First-principles data

Li4PdPt3H4 in P4/mmm by vdW-DF-cx -> V/N 9.7 Å³ per atom
Pt by GFN1-xTB (tight binding) -> V/N 17.3 Å³ per atom; vs expt.: volume = 15.08 Å³/atom (diffraction)
Sr4SnI4 in #12 by r²SCAN -> V/N 43.9 Å³ per atom
3R-CaSi2 by MACE-MPA-0 (machine-learned potential) -> V/N 22.0 Å³ per atom; vs expt.: CaSi2 (P-3m1): volume = 22.25 Å³/atom (diffraction)
Re2BeSi3 in #21 by r²SCAN -> V/N 12.3 Å³ per atom
zinc-blende CdS in F-43m, at 6 GPa by SCAN -> V/N 23.1 Å³ per atom; vs expt.: CdS (F-43m) at ambient pressure: volume = 24.81 Å³/atom (diffraction)
PrPtSb in P63mc by r2SCAN+rVV10 -> V/N 24.5 Å³ per atom
YHf3S6 in #12 by r²SCAN -> V/N 21.5 Å³ per atom
Ta3NbC4 in P4/mmm by PET-OMat-S (machine-learned potential) -> V/N 11.3 Å³ per atom
BaLu2In3 in I4/mmm by PBE -> V/N 33.7 Å³ per atom
TaP2 in #191 by LDA -> V/N 14.2 Å³ per atom
K4MgZnO4 in I222 by r²SCAN -> V/N 16.7 Å³ per atom
c-BN, (111) plane strained biaxially by +1% by non-SCC DFTB (tight binding) -> V/N 6.5 Å³ per atom; vs expt.: unstrained BN (F-43m): volume = 5.91 Å³/atom (diffraction)
Nb2Zr2CN in #99 by PBEsol -> V/N 14.8 Å³ per atom
NaZnMoO4(OH) in #62 by r2SCAN+rVV10 -> V/N 12.1 Å³ per atom; vs expt.: volume = 12.46 Å³/atom (diffraction)
wurtzite ZnS in #186 by LDA -> V/N 19.0 Å³ per atom; vs expt.: volume = 19.81 Å³/atom (diffraction)
V5S4 in #87 by PBE -> V/N 14.2 Å³ per atom; vs expt.: volume = 14.47 Å³/atom (diffraction)
Pb3Sb2Te6 in #166 by r2SCAN+rVV10 -> V/N 33.5 Å³ per atom
Sn3O4 in #41 by r²SCAN -> V/N 16.8 Å³ per atom
AcTh2H6 in #139 by r2SCAN+rVV10 -> V/N 14.6 Å³ per atom
BiCuSCl2 in Cmcm by HSE06 -> V/N 22.4 Å³ per atom; vs expt.: volume = 21.81 Å³/atom (diffraction)
BaPb2Bi in I4/mmm by r²SCAN -> V/N 35.3 Å³ per atom
Ba2Ni2S in #166 by r2SCAN+rVV10 -> V/N 25.4 Å³ per atom
PtCuBe2 in P4/mmm by PBEsol -> V/N 10.5 Å³ per atom
Fe3PtAl2 in #164 by PBE -> V/N 12.9 Å³ per atom
cristobalite-type BPO4 in #82, (110) plane strained biaxially by +0.5% by MACE-MPA-0 (machine-learned potential) -> V/N 11.2 Å³ per atom; vs expt.: unstrained BPO4 (I-4): volume = 10.38 Å³/atom (diffraction)
GaAs, under 4 GPa by PBE -> V/N 22.6 Å³ per atom; vs expt.: GaAs (F-43m) at ambient pressure: volume = 22.59 Å³/atom (diffraction)
CrVO3 in #148 by r²SCAN -> V/N 9.8 Å³ per atom
Fe3GeTe2 in #194 by PBE -> V/N 20.3 Å³ per atom
TlSr2BiS4 in P2/c by r2SCAN+rVV10 -> V/N 27.0 Å³ per atom
bcc V, (001) plane strained biaxially by +0.5% by r²SCAN -> V/N 13.3 Å³ per atom; vs expt.: unstrained V (Im-3m): volume = 13.85 Å³/atom (diffraction)
Rb2ZnSnTe4 in I-42m by r2SCAN+rVV10 -> V/N 34.6 Å³ per atom